1. intermetallic Ca<sub>4</sub>PdGa [C2/c]: r²SCAN formation energy per atom -0.43 eV atom⁻¹
2. V6O13 [Fmmm]: r²SCAN mean atomic volume 11.3 Å^3/atom; vs experiment: V6O13 (Pc): volume 11.52 Å³/atom (95 K, diffraction)